{"compound": "monoclinic Ba₂GaSnAs", "space_group": "P2₁/m", "system": "valence-band holes", "method": "HSE06 + SOC", "thermopower at 600 K for a doping level of 1e+18 cm⁻³ [μV/K]": 91, "thermopower at 600 K for a doping level of 1e+19 cm⁻³ [μV/K]": 186, "thermopower at 600 K for a doping level of 1e+20 cm⁻³ [μV/K]": 110, "thermopower at 600 K for a doping level of 1e+21 cm⁻³ [μV/K]": 26}
{"compound": "tetragonal BaSrCa₂Pt", "space_group": "P4/mmm", "method": "r²SCAN", "mean Bader charge on barium atoms [e]": 0.55, "mean Bader charge on strontium atoms [e]": 1.02, "mean Bader charge on calcium atoms [e]": 0.99, "mean Bader charge on platinum atoms [e]": -3.33}
{"compound": "monoclinic Hf₂CuSi₂", "space_group": "C2/m", "method": "r²SCAN", "real part of the dielectric function at 633 nm": 5.1, "dielectric loss factor ε″ at 633 nm wavelength": 19}
{"compound": "hexagonal ammonium fluoride", "experiment": "volume = 10.17 Å³/atom (diffraction)", "method": "r2SCAN+rVV10", "volume [Å³/atom]": 10.0}
{"compound": "orthorhombic Ba₁₂Zn₅In", "space_group": "Immm", "method": "r²SCAN", "net magnetization [μB/atom]": 0.09}
{"compound": "orthorhombic Sr₅MnFe₄O₁₀", "space_group": "Fmmm", "method": "r2SCAN+U", "hole effective mass along b [m_e]": 0.41, "m_h* along a [m_e]": 7.3}
{"compound": "non-crystalline (SnO₂)₀.₈₁₆(Ga₂O₃)₀.₁₁₇(ZrO₂)₀.₀₆₇", "method": "r2SCAN+rVV10", "remark": "a learned potential made the glass; this method failed its lab check; its conductivities tend to be low", "k_AF (T = 100 K) [W m-1 K-1]": 0.457, "k_AF (T = 150 K) [W m-1 K-1]": 0.621, "k_AF (T = 200 K) [W m-1 K-1]": 0.735, "k_AF (T = 250 K) [W m-1 K-1]": 0.816, "k_AF (T = 400 K) [W m-1 K-1]": 0.945, "k_AF (T = 500 K) [W m-1 K-1]": 0.984}
{"compound": "cubic Zr₁₆SiAs₁₅", "space_group": "Im3̄m", "method": "r²SCAN", "crystallographic density D_x [g/cc]": 6.68, "E_compound − E_competing phases [meV per atom]": 64, "cohesive energy [eV atom⁻¹]": 5.58, "N(E_F) [per eV per atom]": 0.49}
{"compound": "monoclinic ZnVO₃F", "space_group": "P2₁/m", "method": "HSE", "calculated band gap [eV]": 4.04}
{"compound": "tetragonal KClF", "space_group": "I4/mmm", "method": "RPA@r2SCAN", "formation enthalpy [eV atom⁻¹]": -1.97}
{"compound": "tetragonal LaScAl₂O₆", "space_group": "P4/mmm", "system": "superlattice period 1 + 1", "method": "r²SCAN", "electron band mass [m_e]": 0.83}
{"compound": "orthorhombic CaLa₃Se₄", "space_group": "Cmmm", "method": "r2SCAN+rVV10", "elastic shear modulus [GPa]": 37.2, "E-modulus [GPa]": 94.8, "ν": 0.27, "crystallographic density D_x [g/cc]": 5.82, "bulk modulus B [GPa]": 69.7, "universal anisotropy index A^U": 2.2}
{"compound": "rhombohedral barium aluminum tantalate", "space_group": "R3̄m", "system": "at a temperature of 600 K", "method": "r²SCAN", "median heat-carrier MFP [nm]": 17, "median group velocity v_g of the heat carriers [km s⁻¹]": 2.7, "median τ_ph (heat carriers) [ps]": 6.0}
{"compound": "BiGaO₃/KNbO₃ heterojunction, coherently strained to (001)-oriented KTaO₃", "method": "a dielectric-dependent hybrid + SOC", "valence band lineup (BiGaO₃ measured from KNbO₃) [eV]": 0.628, "calculated E_g(BiGaO₃) [eV]": 2.97, "calculated E_g(KNbO₃) [eV]": 2.90}
{"compound": "tetragonal Hg₂Cd", "space_group": "I4/mmm", "method": "r²SCAN", "mean Bader charge on mercury atoms [e]": -0.20, "mean Bader charge on cadmium atoms [e]": 0.40}
{"compound": "tetragonal Zr₃Ga₂", "space_group": "P4/mbm", "experiment": "volume = 19.94 Å³/atom (diffraction)", "method": "GGA-PBEsol", "volume [Å³/atom]": 19.4}